{"compound": "ordered GaSb0.25P0.75", "space_group": "P-43m", "method": "LDA", "excess enthalpy over a mechanical mixture of F-43m GaSb and F-43m GaP [meV atom⁻¹]": 58.65}
{"compound": "KBeAs", "space_group": "P4/nmm", "method": "HSE06", "cell volume per atom [Å^3/atom]": 22}
{"compound": "c-BN", "system": "-4.5% biaxial strain in the (001) plane", "method": "SevenNet-0+D3(BJ) (machine-learned potential)", "remark": "without LO-TO splitting", "ω_max(Γ) [1/cm]": 862, "observed": "unstrained BN (zinc blende (cubic), F-43m): highest zone-centre phonon 1056 cm⁻¹ (Raman scattering)"}
{"compound": "Sr2ZnN2", "space_group": "I4/mmm", "system": "+1.5% biaxial strain in the (001) plane", "method": "PBEsol", "remark": "doubtful", "hole effective mass (harmonic mean over directions) [m0]": 0.779}
{"compound": "AgCl", "space_group": "P63mc", "method": "optB88-vdW", "theoretical smallest valence-to-conduction band gap at the same k-point [eV]": 1.185, "observed": "AgCl (Fm-3m): smallest direct gap 5.1 eV (roughly, at an unstated temperature, from the absorption edge)"}
{"compound": "AgCuF4", "space_group": "P21/c", "method": "r2SCANh", "theoretical band gap E_g [eV]": 1.2}
{"compound": "Li2SiN2", "space_group": "Pna21", "method": "r2SCAN", "crystallographic density D_x [g cm⁻³]": 2.59, "signed distance to the hull of all other phases (positive above) [meV atom⁻¹]": 34, "crystal binding energy relative to isolated atoms [eV atom⁻¹]": 4.56}
{"compound": "Na4AgPbBi2", "space_group": "Pm", "method": "r2SCAN+rVV10, from the Fermi surface", "average plasma frequency [eV]": 2.06}